DFT results

Calculations on Fe5CoSn2 (Amm2, #38) (double counting: fixed, bands: r2scan, kelvin: 600) with r2SCAN+DMFT at 600 K with a fixed double counting yield a share of the density of states projected onto magnetic ions at the poorer gap edge in dynamical mean-field theory (0 if there is no gap or a wide band sets it) of 0.00 % and a mean persistent Fe moment (DMFT) of 1.84 μ_B. With r2SCAN meta-GGA, we obtain for Sc2Zr3Ge4 (P2_1/c, #14) a heat of formation of -0.90 eV atom⁻¹. Calculations on copper vacancy migration in Cu2ZnSiS4 (Pc, #7) (ion charge: 1, path: the easiest) with HSE06 on a learned potential's paths yield a barrier height for migration of 0.78 eV. With HSE06 hybrid DFT, we obtain for Sn on N's site in Sn2O(CN2) (Pccn) (remark: further charges may be stable) an E(+3/+1) - E_VBM of 0.67 eV, an E_CBM - E(+3/+1) of 1.33 eV, an E(+1/−1) - E_VBM of 1.14 eV and an E_CBM - E(+1/−1) of 0.85 eV. With r2SCAN+rVV10, we obtain for Sr(O2)Br2 (C2/m, #12) a first-neighbor distance r(O–O) of 1.21 Å and a shortest Sr–Br distance of 3.05 Å. Calculations on orthoferrite YbFeO3 (Pnma) with r2SCAN+U yield a V/N of 11.0 Å^3/atom. Experiment gives it a volume of 11.01 Å³/atom (diffraction). With r2SCAN meta-GGA, we obtain for K4BaH6 (Cmcm) a band gap E_g neglecting spin-orbit coupling (r2SCAN) of 3.23 eV. With r2SCAN meta-GGA, we obtain for the (10-10) surface of TaFe2 (P63/mmc) (ending in half a plane of Fe over 2 Fe and Ta2Fe) a magnetization integrated within the sphere around each topmost Fe atom of 2.94 μ_B.